{"compound": "ErMo(CN)8·4H2O", "space_group": "P4/nmm", "method": "r2SCAN+rVV10", "mean atomic volume [Å3/atom]": 13.8}
{"compound": "Cl9Cu2FeRb3", "space_group": "C2/m", "method": "r2SCAN+U", "mean atomic volume [Å3/atom]": 24.4}
{"compound": "GaMgPr", "space_group": "P-62m", "method": "r2SCAN", "mean atomic volume [Å3/atom]": 24.7, "expt.": "volume 24.39 Å³/atom (diffraction)"}
{"compound": "Fr3NdO6Sb2", "space_group": "P-3m1", "method": "r2SCAN", "mean atomic volume [Å3/atom]": 24.1}
{"compound": "CsBH2F2", "space_group": "P-4m2", "system": "Pmm2 order with 0% unlike pairs", "method": "r2SCAN", "mean atomic volume [Å3/atom]": 17.8}
{"compound": "Ag2GaGeSr", "space_group": "I4mm", "method": "r2SCAN", "mean atomic volume [Å3/atom]": 21.6}
{"compound": "Zr2AlC", "space_group": "C2/m", "method": "HSE06", "mean atomic volume [Å3/atom]": 17.2}
{"compound": "Al2Br8LiTl", "space_group": "P-3", "method": "r2SCAN+rVV10", "mean atomic volume [Å3/atom]": 29.3}
{"compound": "C20H32Cl2CuN4O12", "space_group": "P-1", "method": "r2SCAN+rVV10", "mean atomic volume [Å3/atom]": 9.1}
{"compound": "HfCuSn", "space_group": "F-43m", "method": "SCAN", "mean atomic volume [Å3/atom]": 19.0}
{"compound": "Au2CeGeZn", "space_group": "I4mm", "method": "r2SCAN", "mean atomic volume [Å3/atom]": 20.3}
{"compound": "Al2As3In2P", "space_group": "C2/m", "system": "biaxially strained by +1.2% in the (001) plane", "method": "CHGNet 0.3.0 (machine-learned potential)", "mean atomic volume [Å3/atom]": 22.1}
{"compound": "Li2CdSnTe2Se2", "space_group": "Fmm2", "method": "r2SCAN", "mean atomic volume [Å3/atom]": 29.4}
{"compound": "AsB3FeK", "space_group": "I4/mmm", "method": "r2SCAN", "mean atomic volume [Å3/atom]": 13.9}
{"compound": "Fe3V5", "space_group": "P4/mmm", "method": "r2SCAN", "mean atomic volume [Å3/atom]": 12.8}
{"compound": "B2RuW2", "space_group": "Immm", "method": "r2SCAN", "mean atomic volume [Å3/atom]": 11.1}
{"compound": "ordered PrTe0.75Se0.25", "space_group": "R-3m", "method": "r2SCAN+rVV10", "mean atomic volume [Å3/atom]": 31.2}
{"compound": "Y6In2GaP3", "space_group": "C2/m", "system": "-0.5% biaxial strain in the (010) plane", "method": "PBEsol", "mean atomic volume [Å3/atom]": 24.5}
{"compound": "ZrMn2O6", "space_group": "P-31m", "system": "at 5 GPa", "method": "r2SCAN", "remark": "not the ground state", "mean atomic volume [Å3/atom]": 10.1}
{"compound": "Li4Y3ScS8", "space_group": "R-3m", "method": "r2SCAN", "mean atomic volume [Å3/atom]": 19.8}
{"compound": "La3Ni4Si4", "space_group": "Immm", "method": "r2SCAN", "mean atomic volume [Å3/atom]": 18.5}
{"compound": "ordered In0.4Ga0.6P", "space_group": "Imm2", "system": "biaxially strained by +0.8% in the (100) plane", "method": "PBEsol", "mean atomic volume [Å3/atom]": 22.3}
{"compound": "HoPd2Si", "space_group": "Pnma", "method": "r2SCAN", "mean atomic volume [Å3/atom]": 17.3}
{"compound": "PaTcSiH2", "space_group": "Cmcm", "method": "r2SCAN", "mean atomic volume [Å3/atom]": 11.8}
{"compound": "K2PbHfTe4", "space_group": "P2/m", "system": "at 1.5 GPa", "method": "PBEsol", "mean atomic volume [Å3/atom]": 32.5}
{"compound": "La3Sb2As", "space_group": "Immm", "method": "r2SCAN+rVV10", "mean atomic volume [Å3/atom]": 33.0}
{"compound": "Ni2SnV", "space_group": "P2_1/m", "method": "r2SCAN", "mean atomic volume [Å3/atom]": 13.7, "expt.": "Ni2SnV (Fm-3m): volume 13.74 Å³/atom (diffraction)"}
{"compound": "ScMgCu2", "space_group": "P4/mmm", "method": "r2SCAN", "mean atomic volume [Å3/atom]": 16.2}
{"compound": "BiCl6Tb", "space_group": "C2", "method": "r2SCAN+rVV10", "mean atomic volume [Å3/atom]": 30.5}
{"compound": "BaLaCoNbO6", "space_group": "P1", "method": "r2SCAN+U", "mean atomic volume [Å3/atom]": 13.2}
{"compound": "In4C3PH11F12", "space_group": "Cm", "method": "r2SCAN", "mean atomic volume [Å3/atom]": 11.5}
{"compound": "Ba2CdPuS5", "space_group": "Cmc21", "method": "r2SCAN+rVV10", "mean atomic volume [Å3/atom]": 26.5}